W$_{3}$Ge in #223 was studied in r²SCAN, where its shear modulus G equals 133 GPa and its Young's modulus E equals 345 GPa.
Within r²SCAN, H$_{i}$ migration in zinc-blende ZnS (singly negative) is found to have a migration barrier for 3D diffusion of 1.11 eV.
Ag$_{2}$GaAlS$_{4}$ in #82 (temperature: 300, mass of: Al, mass: 69.7) was studied in Boltzmann equation in r²SCAN, with Al's mass set to 69.7, where its relative coherence contribution to the lattice thermal conductivity at 300 K (BTE, r2SCAN, one element's mass changed) equals 11.61 %, its four-phonon scattering fraction for heat-carrying modes at 300 K from the Boltzmann transport equation with r2SCAN and an altered atomic mass for one element equals 32.6 %, its phonon mean free path at 50% cumulative lattice thermal conductivity at 300 K (BTE, r2SCAN, one element's mass changed) equals 12.7 nm, its lattice thermal conductivity along the a axis at 300 K from the Boltzmann transport equation in r2SCAN with the atomic mass of one element changed equals 1.06 W/(m K), its κ$_{l}$,b (300 K, BTE, r2SCAN, mass substitution on one element) equals 1.06 W/(m K) and its r²SCAN Boltzmann transport lattice thermal conductivity κ$_{lat}$ along c at 300 K with an artificial mass for one element equals 0.93 W/(m K).
Within HSE06 + spin-orbit coupling, holes in Au$_{2}$O$_{3}$ in #43 is found to have a S (300 K, doping 1e+18 cm⁻³) of 663 uV/K, a S (300 K, doping 1e+19 cm⁻³) of 465 uV/K, a S (300 K, doping 1e+20 cm⁻³) of 274 uV/K and a S (300 K, doping 1e+21 cm⁻³) of 113 uV/K.
Within r²SCAN with HSE06 band edges, the calcium self-interstitial in Ca$_{2}$SnO$_{4}$ in #55 (remark: further charges may be stable) is found to have a PL band width W(300 K) for hole capture by the 0 state of 0.63 eV.
Within r²SCAN+rVV10, AgTe2Se in I4/mmm is found to have a silver 4d occupation number per atom of 9.8, a normalized first moment of the occupied Ag 4d projected density of states about E$_{F}$ of -4.22 eV, a tellurium 5s occupation number per atom of 1.9, a normalized first moment of the occupied Te 5s projected density of states about E$_{F}$ of -11.59 eV, a tellurium 5p occupation number per atom of 4.1 and a normalized first moment of the occupied Te 5p projected density of states about E$_{F}$ of -3.49 eV.
Within PBEsol, the (100) surface of MnFeSi2 in P21 (13.3 Å film) is found to have a magnetization M of 0.4 μ_B/atom.
GaAlBi in #11 was studied in r²SCAN, where its gallium 4s occupation number per atom equals 1.1, its normalized first moment of the occupied Ga 4s projected density of states about E$_{F}$ equals -6.46 eV, its gallium 4p occupation number per atom equals 2.1, its normalized first moment of the occupied Ga 4p projected density of states about E$_{F}$ equals -4.00 eV, its aluminum 3p occupation number per atom equals 1.9 and its bismuth 6s occupation number per atom equals 1.8.
ZnFe$_{4}$GaO$_{8}$ in #160 was studied in r²SCAN+U, where its density equals 5.40 g/cc and its energy relative to competing phases equals 35 meV per atom.
CuCdHgGaTe$_{4}$ in #82 was studied in PET-OMAD-S (machine-learned potential), where its elastic stiffness coefficient c$_{44}$ equals 24.22 GPa, its VRH Poisson's ratio equals 0.339, its longitudinal sound velocity v$_{l}$ (polycrystalline) equals 3.254 km s⁻¹, its isotropic aggregate V$_{S}$ equals 1.607 km s⁻¹ and its θ$_{D}$ from the mean sound velocity equals 171.9 K.
A sheet of Mo2SSeTe2 in Cm (1 layer) was studied in rVV10, where its energy of cleavage equals 0.5 J m⁻².
Within BLYP, Ni3S2 in R32 is found to have a cell volume per atom of 14 Å³ per atom. Experimentally, Ni3S2 (R32) has a volume of 13.50 Å³/atom (diffraction).
SmBS$_{3}$ in #33 (for T = 300 K) was studied in r²SCAN, where its median free path ℓ of the phonons that carry heat equals 24 nm, its median group velocity of heat-carrying phonons equals 2.5 km s⁻¹ and its median heat-carrier lifetime equals 9.0 ps.
Ca$_{2}$AuIn$_{7}$ in #115 was studied in r²SCAN, where its ΔH$_{f}$ equals -0.4 eV atom⁻¹.
Within r²SCAN+rVV10, C$_{16}$H$_{12}$N$_{2}$S in #2 is found to have an energy spacing of the two uppermost valence bands of 0.14 eV.
Within MVS, AsSe in #15 (P = 4.5 GPa) is found to have a theoretical energy gap of 1.1 eV. In experiments on AsSe (amorphous) at ambient pressure, the optical gap is 1.55 eV (298 K, photon energy where absorption coefficient is about 8 cm-1, optical transmission).
Within PBEsol, NbCoCuAl in #216 is found to have a ΔH$_{f}$ of -0.3 eV atom⁻¹.
Within LAK, In4BiSb3 in P-43m (+2.4% uniaxial strain along [001]) is found to have a theoretical energy gap of 0.0 eV.
Within r²SCAN+rVV10, S2Cl2 in Fdd2 is found to have a slope of E$_{g}$ versus pressure of -151 meV/GPa, a theoretical volume deformation potential of the band gap a$_{V}$ of 1.49 eV, a theoretical rate of change of the minimum vertical gap with the natural logarithm of volume of 1.37 eV and a bulk modulus B of 9.8 GPa.
HfRhIn in #63 was studied in r²SCAN, where its principal EFG component V$_{zz}$ at the Hf site equals -5.52 ×10²¹ V/m², its electric field gradient asymmetry η at the hafnium nucleus equals 0.42, its absolute value of eQV_zz/h at the hafnium nucleus equals 450 MHz, its highest Hf NQR frequency equals 94.6 MHz, its principal EFG component V$_{zz}$ at the Rh site equals -3.18 ×10²¹ V/m² and its electric field gradient asymmetry η at the rhodium nucleus equals 0.38.
Na$_{2}$LiMnH$_{6}$ in #225 was studied in r²SCAN + spin-orbit coupling, where its orbital magnetic moment of manganese with spins along c equals 0.003 μB and its Mn orbital moment for magnetization along the a axis equals 0.016 μB.
Within r²SCAN+U, RaCe$_{2}$VO$_{5}$ in #71 is found to have a magnetization M of 0.0 μ_B/atom.
Within AM05, CrAl$_{12}$ in #204 is found to have a theoretical energy gap of 0.0 eV.
Within r²SCAN, ZrRh5 in Cmmm is found to have an elastic constant C$_{44}$ of 154 GPa, an elastic constant C$_{55}$ of 151 GPa and an elastic constant C$_{66}$ of 143 GPa.